At the the Bethe-Salpeter equation (on r²SCAN's bands) level, K2BeCl4 (I-42m) (gap: G0W0) shows a lowest singlet exciton binding energy from the Bethe–Salpeter equation of 1.051 eV, a first bright exciton energy above S_1 of 0.000 meV, a total oscillator strength per unit volume of the lowest-energy bright exciton of 4.18 per nm³ and an energy of the lowest singlet exciton relative to the lowest triplet of 205.1 meV.

In the lab, SrF2 (Fm-3m) at ambient pressure shows a = 5.8 Å. In the lab, SrF2 (cubic, Fm-3m) at ambient pressure shows a density of 4.277 g/cm³ (single crystal, 300 K). At the DFT-PBEsol level, cubic strontium difluoride (at 12 GPa) shows a lattice constant a of 5.526 Å, a theoretical density of 4.946 g/cm3, a mean nearest-neighbour distance of 2.393 Å, a shortest bond length from F to its first coordination sphere of 2.393 Å, a maximum first-shell F–neighbour separation r_max of 2.393 Å and a dilatation ΔV/V of -11.59 %.